Calculated properties

Formula & Space group & Case & Method & Remark & Volume [Å³ per atom] & measured \\
\hline
TiNbGaC & P6_3/mmc & random solid solution & DFT (r2SCAN) & - & 14.0 & - \\
BaCdSiSe4 & I222 & - & r2SCAN+rVV10 & - & 29.2 & - \\
Mg2Zn3Se3Te2 & Cm & - & hybrid DFT (HSE06) & - & 26.8 & - \\
silver arsenate & R3c & - & DFT (r2SCAN) & - & 14.5 & Ag3AsO4 (P-43n): volume 14.31 Å³/atom (diffraction) \\
Pb3SnO & Pm-3m & - & hybrid DFT (HSE06) & - & 25.5 & - \\
Er4MgMn & F-43m & - & DFT (r2SCAN) & - & 26.9 & - \\
Cs2ZnNp2S6 & C2/m & - & r2SCAN+rVV10 & - & 30.2 & - \\
Ca3MoN3 & P6_3/m & - & DFT (r2SCAN) & - & 17.6 & - \\
ScPu2Br6 & C2/m & - & r2SCAN+rVV10 & - & 30.2 & - \\
NiTi & P31m & - & EAM (force field) & doubtful & 14.2 & NiTi (P21/m): volume 13.64 Å³/atom (diffraction) \\
Ba6Sb2PCl3 & C2/m & - & r2SCAN+rVV10 & - & 37.8 & - \\
HfCuGa5 & P4/mmm & - & DFT-PBEsol & - & 16.4 & - \\
LiVN2 & Pna2_1 & - & DFT (r2SCAN) & - & 11.2 & - \\
BaZnGe3 & Pnma & - & DFT (r2SCAN) & - & 23.6 & - \\
AgHgInSe3 & Cm & - & DFT-PBEsol & - & 27.8 & - \\
Cu2InMnSe4 & I-42m & - & PET-OMat-S (machine-learned potential) & - & 23.8 & - \\
Ce6YO12 & R-3 & - & DFT (r2SCAN) & - & 15.3 & - \\
Co2SiB2 & Cmmm & - & DFT (r2SCAN) & - & 8.4 & - \\
KSrNbVO6 & I4_122 & - & DFT (r2SCAN) & - & 12.1 & - \\
Mo11RhSi24 & P1 & - & r2SCANh & - & 13.2 & - \\
Rb3Pb2CoF9 & P-3m1 & - & r2SCAN+U & - & 18.9 & - \\
SrPd5Ge2 & Immm & - & DFT-PBEsol & - & 17.4 & - \\
LaIr2 & Fd-3m & - & DFT (r2SCAN) & - & 19.0 & volume 18.92 Å³/atom (diffraction) \\
MgZr2N3 & C2/m & - & DFT (r2SCAN) & - & 11.6 & - \\